Gold
First electron affinity: 2.31 eV

Palladium
First electron affinity: 0.56 eV

Terbium
First electron affinity: 0.13 eV

Mercury
First electron affinity: no stable anion

Helium
First electron affinity: no stable anion

Antimony
First electron affinity: 1.05 eV